At the r2SCAN+rVV10 level, the (001) facet of Bi<sub>4</sub>(P<sub>2</sub>Se<sub>6</sub>)<sub>3</sub> in P2<sub>1</sub>/c shows a specific surface energy of 0.29 J m-2. According to r2SCAN+rVV10, MoTeS in R3m has a Mo phonon band center of 218 cm^-1, a Te phonon band center of 142 cm^-1 and a S phonon band center of 296 cm^-1. At the r²SCAN level, amorphous Fe62B26Co12 (remark: a learned potential made the glass) shows a material density of 7.36 g/cm3. According to r2SCAN+SOC, holes in Cu<sub>2</sub>HfSe<sub>3</sub> in C2/m (remark: The undoped crystal's own electrons and holes change the coefficient by 10 μV/K or more up to 10¹⁸ per cm³ at 600 K and up to 10¹⁹ at 900 K, and the second set's often at heavier doping and lower temperature too. Those values, of which some even have their sign reversed, hang on the gap, and on giving electrons and holes the same relaxation time. r2SCAN usually makes a gap too narrow) has a highest power factor normalised by the relaxation time at 300 K of 8.9 ×10¹⁰ W/(m K² s), a highest power factor normalised by the relaxation time at 600 K of 25 ×10¹⁰ W/(m K² s) and a highest power factor normalised by the relaxation time at 900 K of 39 ×10¹⁰ W/(m K² s). According to r2SCAN+rVV10, Bi<sub>2</sub>Se<sub>3</sub> monolayer supported on TiC(100) has an unrelaxed interfacial cleavage energy of 0.435 J m-2, an interfacial spacing of 3.01 Å, a WF of the contact of 4.57 eV and a vacuum level (VL) shift due to the added sheet of 0.141 eV. At the PBEsol+SOC level, L10 CoPt in P4/mmm (+3% biaxial strain in the (001) plane) shows a total magnetic moment per atom of 1.12 μB per atom. When unstrained CoPt (P4/mmm) is measured, the net moment is 1.2 μB/atom. According to r²SCAN, the (221) facet of Heusler ScNi<sub>2</sub>Al (NSP calculation) has a specific surface energy of 1.87 J m-2. According to r2SCAN+rVV10, RbAgH<sub>2</sub>Cl<sub>4</sub> in I222 has a first-neighbor distance r(H–Cl) of 1.56 Å, a first-neighbor distance r(Ag–Cl) of 2.62 Å and a first-neighbor distance r(Rb–Cl) of 3.28 Å. At the HSE level, the (100) facet of K<sub>2</sub>NiZr<sub>2</sub>F<sub>12</sub>·6H<sub>2</sub>O in P2<sub>1</sub>/c (top layer F, then H, from the bulk band edges) shows an E<sub>vac</sub> − E<sub>VBM</sub> of 7.89 eV. At the r²SCAN level, Sc<sub>2</sub>Pt<sub>2</sub>Zn<sub>15</sub> in R-3m shows a volume of 15.0 A^3/atom. At the r²SCAN level, BaAg(CO<sub>3</sub>)<sub>2</sub> in C2/c shows an average spin moment m<sub>s</sub> per Ag site including the moments it induces of 1 Bohr magnetons. According to r²SCAN, GdCuO<sub>3</sub> in R-3c has a max. atomic-sphere spin moment m<sub>s</sub> of 6.86 Bohr magnetons, a mean spin-splitting energy over the uppermost 1 eV of the occupied bands of 0.019 eV and an average spin splitting within 1 eV above the conduction band minimum of 0.012 eV. According to GGA-PBEsol, Cr<sub>4</sub>CoNiB<sub>4</sub> in Pmmm (1/1 SL) has an E<sub>f</sub> of -0.44 eV per atom. At the r2SCAN+U shifted to the HSE06 gap level, Mg<sub>6</sub>ZnMnO<sub>8</sub> in P4/mmm shows a refractive index at 589 nm (E ⊥ c) of 1.82 and a refractive index for 589 nm light polarised parallel to the c-axis of 1.80. According to r²SCAN, amorphous Cu70Zr18Si12 (remark: a learned potential made the glass; this method failed its lab check) has a total thermal conductivity k (600 K) of 9.78 W/(m K). At the r2SCAN, Reuss's bound at 300 K level, Ti2InC in P63/mmc shows a bulk modulus of 132 GPa. As measured, it has a bulk modulus of 148 GPa (211 MAX phase, hexagonal, powder, 300 K, high-pressure synchrotron XRD in DAC). According to r2SCAN+rVV10, K2Zn2BiAs in P-6m2 has a first-neighbor distance r(Zn–As) of 2.57 Å, a first-neighbor distance r(Zn–Bi) of 2.57 Å and a first-neighbor distance r(K–Zn) of 3.54 Å. According to HSE, Ti<sub>3</sub>Ta<sub>2</sub>NbCu<sub>3</sub>Ru<sub>3</sub> in Cmm2 has a mean density of states in a window of roughly ±0.4 eV centred on E<sub>F</sub> of 0.395 states/eV per atom, a G<sub>Hill</sub> of 80.71 GPa, an E<sub>VRH</sub> of 214.3 GPa, a Voigt-Reuss-Hill Poisson ratio ν<sub>VRH</sub> of 0.327, a speed of sound (longitudinal, polycrystalline) of 5.541 km s⁻¹ and an isotropic aggregate V<sub>S</sub> of 2.807 km s⁻¹. At the r²SCAN level, In<sub>5</sub>Ga<sub>2</sub>Sn<sub>5</sub> in C2/m shows a computed E<sub>g</sub>^SOC of 0.00 eV. According to LDA, NaLiCuPS<sub>4</sub> in I-4 has a single-crystal elastic constant C44 of 26.23 GPa, a highest Γ-point phonon frequency of the simulation cell of 523.9 cm^-1, a Voigt-Reuss-Hill Poisson ratio ν<sub>VRH</sub> of 0.350, a speed of sound (longitudinal, polycrystalline) of 4.915 km s⁻¹, an isotropic aggregate V<sub>S</sub> of 2.359 km s⁻¹ and a θ<sub>D</sub> from elastic constants of 298.9 K. According to r²SCAN, the (10-10) facet of LaPt<sub>2</sub>In in P6<sub>3</sub>/mmc (top layer LaPt<sub>2</sub>, then LaPt<sub>2</sub>) has an electron work function of 3.29 eV. At the r2SCAN+U+rVV10 level, Rb3Cd2MnBr9 in P-3m1 shows an effective mass of holes in the a–b plane of 0.64 mₑ and a hole eff. mass (c direction) of 0.70 mₑ. At the rVV10 level, Hf<sub>4</sub>TiS<sub>6</sub>Se<sub>4</sub> in P3m1 (+0.5% strain applied along the [1-100] axis) shows a lowest Γ-point phonon frequency excluding acoustic modes (imaginary reported as negative) of -38.35 cm^-1. According to r²SCAN, K<sub>3</sub>LiNp<sub>2</sub>O<sub>6</sub> in C2/m has an E<sub>f</sub> of -2.64 eV per atom.